First-principles data

With DFT-HSE06, we obtain for MgHgO2 (space group R-3m) a cell volume per atom of 13.4 Å³/atom.
Calculations on CsRaP (space group Pnma) with r²SCAN+rVV10 yield a cell volume per atom of 40.1 Å³/atom.
Calculations on Ba$_{2}$CaBi$_{2}$ (space group Cmc2$_{1}$) with DFT-r2SCAN yield a cell volume per atom of 44.3 Å³/atom.
With PET-OMat-S (machine-learned potential), we obtain for TaNb3Sn8 (space group P422) a cell volume per atom of 22.9 Å³/atom.
Calculations on HfZrTiMnAl$_{3}$ (space group P3m1) with DFT-PBEsol yield a cell volume per atom of 16.5 Å³/atom.
With DFT-r2SCAN, we obtain for Hf6NiAs2 (space group P-62m) a cell volume per atom of 18.7 Å³/atom.
With MACE-MPA-0 (machine-learned potential), we obtain for Hf$_{2}$FePtSb$_{2}$ (space group I-42d) ((001) plane strained biaxially by -1.2%) a cell volume per atom of 19.8 Å³/atom.
Calculations on Tl$_{2}$SrUF$_{8}$ (space group Pmmm) with r²SCAN+U yield a cell volume per atom of 18.1 Å³/atom.
Calculations on SnO (space group Pmn2$_{1}$) with r²SCAN+rVV10 yield a cell volume per atom of 19.0 Å³/atom. Experiment gives SnO (P4/nmm) a volume of 17.48 Å³/atom (diffraction).
Calculations on Bi$_{2}$O$_{2}$Te (space group I4/mmm) with PET-OMAD-S (machine-learned potential) yield a cell volume per atom of 19.8 Å³/atom.
Calculations on GdScGe$_{2}$O$_{7}$ (space group C2) with DFT-r2SCAN yield a cell volume per atom of 13.2 Å³/atom.
Calculations on Ni$_{2}$Pd$_{9}$Pt (space group P4/mmm) with DFT-r2SCAN yield a cell volume per atom of 14.4 Å³/atom.
With DFT-r2SCAN, we obtain for VAs (space group Cmcm) a cell volume per atom of 16.4 Å³/atom.
With DFT-r2SCAN, we obtain for cubic ZrAl$_{3}$ a cell volume per atom of 17.1 Å³/atom. In experiments on ZrAl3 (I4/mmm), the volume is 17.34 Å³/atom (diffraction).
With DFT (LDA), we obtain for Y$_{4}$AuZn (space group P4/mmm) a cell volume per atom of 24.5 Å³/atom.
Calculations on Ba$_{2}$GeTe$_{4}$ (space group Ama2) with r²SCAN+rVV10 yield a cell volume per atom of 38.7 Å³/atom.
Calculations on ScV(BO3)2 (space group R-3) with DFT-r2SCAN yield a cell volume per atom of 9.5 Å³/atom.
With DFT-r2SCAN, we obtain for Sc$_{2}$IrGa$_{8}$ (space group P4/mmm) a cell volume per atom of 17.0 Å³/atom.
With CHGNet 0.3.0 (machine-learned potential), we obtain for Ti$_{3}$MoRu$_{3}$Co (space group P4mm) ((100) plane strained biaxially by +1%) a cell volume per atom of 14.4 Å³/atom.
Calculations on SrCaTi$_{2}$O$_{6}$ (space group Cmcm) with DFT-r2SCAN yield a cell volume per atom of 11.6 Å³/atom.
With PET-OMAD-S (machine-learned potential), we obtain for Pd2AuTe6 (space group No. 162) (biaxial ε_∥ = +2.4%, (0001) plane) a cell volume per atom of 24.7 Å³/atom.
Calculations on Y$_{12}$Co$_{6}$Ag (space group Im-3) with DFT-r2SCAN yield a cell volume per atom of 24.0 Å³/atom.
Calculations on Cs$_{2}$NaCrF$_{6}$ (space group Fm-3m) with TPSS yield a cell volume per atom of 16.9 Å³/atom. Measurements on Cs2NaCrF6 (R-3m) find a volume of 17.06 Å³/atom (diffraction).
With r²SCAN+rVV10, we obtain for Sr2HgSbP (space group Cmc21) a cell volume per atom of 29.6 Å³/atom.
With r²SCAN+D3(BJ), we obtain for In$_{3}$Ga$_{2}$AsSb$_{4}$ (space group Imm2) a cell volume per atom of 30.8 Å³/atom.
With MACE-MPA-0 (machine-learned potential), we obtain for cubic antiperovskite Sr3SiO (space group Pm-3m) a cell volume per atom of 25.7 Å³/atom. Experimentally, Sr3SiO (Pnma) has a volume of 25.54 Å³/atom (diffraction).
With DFT-PBEsol, we obtain for PtS (space group P4$_{2}$/mmc) a cell volume per atom of 18.3 Å³/atom. As measured, PtS (P42/mmc) has a volume of 18.36 Å³/atom (diffraction).
With HISS, we obtain for CaPd$_{2}$Pb (space group Immm) a cell volume per atom of 20.0 Å³/atom.
Calculations on hardystonite (Ca$_{2}$ZnSi$_{2}$O$_{7}$) with r²SCAN+D4 yield a cell volume per atom of 12.6 Å³/atom. When it is measured, the volume is 12.80 Å³/atom (diffraction).
With DFT-HSE06, we obtain for Rb2PtC2 (space group P-3m1) a cell volume per atom of 26.6 Å³/atom. In the lab, Rb2PtC2 (P-3m1) shows a volume of 26.08 Å³/atom (diffraction).
Calculations on NiNb$_{8}$PTe$_{8}$ (space group Pba2) with r²SCAN+rVV10 yield a cell volume per atom of 25.9 Å³/atom.
With DFT-HSE06, we obtain for Hf$_{6}$Co$_{4}$Cu$_{5}$Au (space group Amm2) (-2.4% uniaxial deformation along [001]) a cell volume per atom of 15.6 Å³/atom.